Simulation summary

DFT-HSE06 gives MgPtSn [F-43m] (remark: without LO-TO splitting) a highest zone-center phonon frequency of 240 cm-1. PET-OMat-S (machine-learned potential) gives monoclinic FeAuSb4 [No. 10] (remark: without LO-TO splitting) a highest zone-center phonon frequency of 267 cm-1. DFT-PBEsol gives orthorhombic InGa6As5Sb2 [No. 44] (+2% biaxial (001) strain at constant perpendicular cell length) (remark: without LO-TO splitting) a highest zone-center phonon frequency of 246 cm-1. PET-OMat-S (machine-learned potential) gives cubic TiRhCuGa [No. 216] (+2.4% biaxial (111) strain at constant perpendicular cell length) (remark: without LO-TO splitting) a highest zone-center phonon frequency of 210 cm-1. DFT-HSE06 predicts that YNbN2 [R-3m] (remark: without LO-TO splitting) has a highest zone-center phonon frequency of 557 cm-1. BEEF-vdW predicts that tetragonal BaLa3 [No. 123] (remark: without LO-TO splitting) has a highest zone-center phonon frequency of 105 cm-1. DFT-PBEsol gives Cs2AgBiCl6 double perovskite [Fm-3m] (-0.8% biaxial strain in the (001) plane) (remark: without LO-TO splitting) a highest zone-center phonon frequency of 278 cm-1. Experiment gives unstrained Cs2AgBiCl6 (Fm-3m) a highest zone-centre phonon of 280 cm⁻¹ (single crystal, Raman spectroscopy at 532 nm). SCAN predicts that rhombohedral chromium(III) bromide (CrBr3) [No. 148] (remark: without LO-TO splitting) has a highest zone-center phonon frequency of 306 cm-1. As measured, it has a highest zone-centre phonon of 278 cm⁻¹ (rhombohedral BiI3 type, single crystal, Raman spectroscopy). N12 predicts that cubic Ag7Sn [No. 225] (remark: without LO-TO splitting) has a highest zone-center phonon frequency of 166 cm-1. r2SCAN+rVV10 gives tetragonal C8H24FeGe4N2S10 [No. 82] (remark: without LO-TO splitting) a highest zone-center phonon frequency of 3176 cm-1. EAM (force field) gives trigonal NiCu3Ag2 [No. 164] (remark: without LO-TO splitting) a highest zone-center phonon frequency of 260 cm-1. DFT-HSE06 predicts that Fr2Tl2I3Br [Pm] (+2% uniaxial strain along [001], other dimensions held) (remark: without LO-TO splitting) has a highest zone-center phonon frequency of 68 cm-1.